compound & space group & case & theory & remark & result & expt. \\
\hline
LaCrS3 & Pnma & - & HSE06 hybrid DFT & - & calculated lowest direct bandgap 1.06 eV & - \\
orthorhombic PbTi$_2$O$_5$ & No. 59 & - & HSE06 hybrid DFT & - & calculated lowest direct bandgap 3.98 eV; calculated band-gap energy (incl. SOC) 3.74 eV; calculated lowest direct energy gap with spin–orbit effects 3.96 eV & - \\
rhombohedral (NF$_3$)(CF$_4$) & No. 160 & - & HSE06+D3 & - & calculated lowest direct bandgap 9.27 eV; density 1.70 g cm⁻³; energy above the convex hull of competing phases 4 meV atom⁻¹ & - \\
orthorhombic Nd$_3$SbO$_7$ & No. 63 & - & r2SCAN meta-GGA & 4f levels left out & calculated lowest direct bandgap 3.76 eV; calculated band-gap energy (incl. SOC) 3.47 eV; calculated lowest direct energy gap with spin–orbit effects 3.75 eV & - \\
cubic ZnRh$_2$Te$_4$ & No. 227 & - & HSE06 hybrid DFT & - & calculated lowest direct bandgap 0.98 eV; calculated band-gap energy (incl. SOC) 0.07 eV; calculated lowest direct energy gap with spin–orbit effects 0.69 eV & - \\
tetragonal Ba$_2$GaMoO$_6$ & No. 139 & - & HSE06 hybrid DFT & - & calculated lowest direct bandgap 1.55 eV & - \\
orthorhombic Sr$_5$Sn$_2$As$_6$ & No. 55 & - & HSE06 hybrid DFT & - & calculated lowest direct bandgap 0.72 eV; calculated band-gap energy (incl. SOC) 0.66 eV; calculated lowest direct energy gap with spin–orbit effects 0.66 eV & - \\
Rb7SmFe6O2(PO4)8 & P-1 & - & HSE06 hybrid DFT & 4f levels left out & calculated lowest direct bandgap 3.70 eV & - \\
orthorhombic aluminum orthoarsenate & No. 65 & - & r2SCAN meta-GGA & - & calculated lowest direct bandgap 2.32 eV & - \\
Sc6IrO12 & R-3 & - & HSE06 hybrid DFT & - & calculated lowest direct bandgap 2.13 eV & - \\
Al2Np2O5 & P4/mmm & - & HSE06 hybrid DFT & - & calculated lowest direct bandgap 1.82 eV & - \\
monoclinic LaCuTe$_2$ & No. 14 & - & HSE06 hybrid DFT & - & calculated lowest direct bandgap 1.21 eV; calculated band-gap energy (incl. SOC) 0.95 eV & - \\
Sc2TiO5 & Cmcm & - & GW (G0W0@r2SCAN) & - & calculated lowest direct bandgap 5.49 eV; renormalisation factor Z at the valence-band maximum 0.75; QP renormalization factor Z$_{CBM}$ 0.74 & - \\
tetragonal NaSr$_4$GeSe$_4$ & No. 81 & - & HSE06 hybrid DFT & - & calculated lowest direct bandgap 1.61 eV; calculated band-gap energy (incl. SOC) 1.20 eV & - \\
Cd2GeO4 & P4322 & - & HSE06 hybrid DFT & - & calculated lowest direct bandgap 2.30 eV; calculated band-gap energy (incl. SOC) 2.29 eV; density 6.86 g cm⁻³; energy above the convex hull of competing phases 50 meV atom⁻¹ & Cd2GeO4 (amorphous): optical gap = 3.4 eV; Cd2GeO4 (olivine, Pnma): density = 6.4 g/cm³ (direct density measurement) \\
trigonal CaZn$_4$Se$_5$ & No. 156 & - & HSE06 hybrid DFT & - & calculated lowest direct bandgap 0.72 eV; calculated band-gap energy (incl. SOC) 0.59 eV; density 4.78 g cm⁻³; energy above the convex hull of competing phases 83 meV atom⁻¹ & - \\
orthorhombic caesium tin bromide & No. 62 & - & HSE06+D3 & - & calculated lowest direct bandgap 1.22 eV; calculated band-gap energy (incl. SOC) 0.89 eV; density 4.35 g cm⁻³; energy above the convex hull of competing phases -1 meV atom⁻¹ & - \\
rhombohedral Ca$_3$In$_2$Br$_8$ & No. 166 & - & HSE06 hybrid DFT & - & calculated lowest direct bandgap 4.29 eV & - \\
alpha-cerous sulfide & - & - & HSE06 hybrid DFT & - & calculated lowest direct bandgap 1.37 eV & Ce2S3 (γ, I-43d): band gap = 1.9 eV (approximate, Ce 4f to 5d transition, red pigment) \\
Li2CeS3 & C2/m & - & HSE06 hybrid DFT & - & calculated lowest direct bandgap 2.39 eV; calculated band-gap energy (incl. SOC) 2.25 eV & - \\
orthorhombic Cd$_5$Al$_6$O$_{14}$ & No. 36 & - & HSE06 hybrid DFT & - & calculated lowest direct bandgap 3.46 eV & - \\
monoclinic CsTlSiSe$_2$S & No. 12 & - & HSE06 hybrid DFT & - & calculated lowest direct bandgap 3.23 eV; calculated band-gap energy (incl. SOC) 2.97 eV; calculated lowest direct energy gap with spin–orbit effects 3.08 eV & - \\
cotunnite-type barium dibromide & - & using the r2SCAN-rVV10 relaxed structure & G0W0@r2SCAN & - & calculated lowest direct bandgap 6.77 eV & - \\
cubic Cs$_2$CuScCl$_6$ & No. 225 & - & r2SCAN+rVV10 & - & calculated lowest direct bandgap 2.12 eV & - \\
PbBiO2Cl & Cmcm & - & GW (G0W0@r2SCAN) & - & calculated lowest direct bandgap 3.51 eV; renormalisation factor Z at the valence-band maximum 0.77; QP renormalization factor Z$_{CBM}$ 0.83; calculated band-gap energy (incl. SOC) 3.30 eV; calculated lowest direct energy gap with spin–orbit effects 3.34 eV & optical gap = 2.45 eV (at an unstated temperature, by diffuse reflectance, on a powder) \\
tetragonal Li$_2$BeZnGa$_2$As$_4$ & No. 115 & - & r2SCAN+rVV10 & - & calculated lowest direct bandgap 1.15 eV & - \\
trigonal Nb$_3$SeI$_4$Cl$_3$ & No. 156 & - & HSE06 hybrid DFT & - & calculated lowest direct bandgap 1.62 eV; calculated band-gap energy (incl. SOC) 1.47 eV; calculated lowest direct energy gap with spin–orbit effects 1.56 eV & - \\
monoclinic C$_8$H$_{20}$ClCrNO$_3$ & No. 5 & - & HSE06 hybrid DFT & - & calculated lowest direct bandgap 4.65 eV; calculated band-gap energy (incl. SOC) 4.62 eV & - \\
orthorhombic Tl$_2$TeS$_3$ & No. 62 & - & HSE06 hybrid DFT & - & calculated lowest direct bandgap 1.90 eV; calculated band-gap energy (incl. SOC) 1.60 eV; calculated lowest direct energy gap with spin–orbit effects 1.70 eV & smallest direct gap = 1.61 eV (UV/Vis/NIR absorption) \\
monoclinic magnesium amidoborane monoammoniate & No. 14 & - & HSE06 hybrid DFT & - & calculated lowest direct bandgap 6.70 eV; calculated band-gap energy (incl. SOC) 6.59 eV & - \\
orthorhombic MnCr$_2$TeO$_8$ & No. 65 & - & HSE06 hybrid DFT & - & calculated lowest direct bandgap 1.83 eV; calculated band-gap energy (incl. SOC) 1.49 eV & - \\
Cd3MnCl8 & R-3m & - & HSE06 hybrid DFT & - & calculated lowest direct bandgap 4.32 eV & - \\